Simulation summary

| crystal | space group | system | functional | average volume per atom [Å^3/atom] | measured |
|---|---|---|---|---|---|
| ScRh₂Sb | Fm3̄m, cubic | - | r²SCAN | 16.5 | - |
| Zr₂Tc₃Co | R3̄m, rhombohedral | NM calculation | r²SCAN | 16.1 | - |
| LiCuIn₂S₄ | I4̄, tetragonal | - | HSE | 22.1 | - |
| magnesite (MgCO₃) | R3̄c, rhombohedral | under biaxial strain of -0.5% in the (0001) plane | TPSS | 9.4 | unstrained MgCO3 (R-3c): volume = 9.32 Å³/atom (diffraction) |